DFT results

Crystal	Symmetry	System	Theory	Result	measured
NiCoPd2Ca2P4	C222	-	HISS	N(E) within ~0.4 eV of EF 0.248 states/eV per atom; spin polarization P close to the Fermi level -3.11 %; largest single-site spin moment (m_max) 1.881 Bohr magnetons	-
K4GeSe4	P-43n	Br on Se's site, site 24i at 0.1 0.35 0.61	r²SCAN+rVV10 with HSE06 band edges	donor level (+/0) above Ev 1.62 eV; donor level (+/0) below Ec 1.61 eV; acceptor level (0/−) above Ev 2.23 eV; acceptor level (0/−) below Ec 1.00 eV	-
Ni14RhGe	Amm2	-	r²SCAN	shortest Ni–Ni distance 2.45 Å; shortest Rh–Ge bond length 2.48 Å	-
PtCaGe2(103) slab	Immm	-	r²SCAN	E_vac − EF 3.7 eV	-
OsBa3N3	P63/m	-	r²SCAN	crystal density 6.58 g/cc	-
Ir4Ni2Sr2CsGe2Si2As2	I4/mmm	-	r²SCAN	net magnetic moment μ 0.0 Bohr magnetons per atom	-
Ca3C3Se	P-6m2	-	B3LYP	calculated E_gap 2.4 eV	-
lead titanium oxide (PbTiO3)	P21/m	-	r²SCAN	K/μ 1.55; P-wave velocity VP 3.88 km/s; S-wave velocity VS 2.28 km/s; average acoustic velocity 2.53 km/s; Debye temp. 304 K; glass limit of κ_lat 0.76 W/m·K	PbTiO3 (P4mm): Debye temperature = 337 K (polycrystal, calorimetric, specific heat)
AgSeO4	P21/c	-	r²SCAN+rVV10	ΔE_hull 60 meV atom⁻¹; cohesive energy per atom 3.35 eV per atom; crystal density 5.42 g/cc	-
TaRh2Ge	Cmcm	-	r²SCAN	average Bader charge of Rh -0.78 e; average Bader charge of Ta 1.55 e; average Bader charge of Ge 0.02 e	-
CoIr4Ru3	Amm2	uniaxial strain ∥ [100]: +1.5%	r²SCAN	longest Co bond length in the first coordination shell 2.680 Å; mean transverse normal strain -0.424 %	-
Fe7CoN2	Fm-3m	-	r²SCAN	plasma frequency 3.17 eV; vF,rms 2.46 ×10⁵ m/s; product of electrical resistivity ρ and carrier mean free path λ 15.2 ×10⁻¹⁶ Ω m²; spin polarisation of the current 29 %	-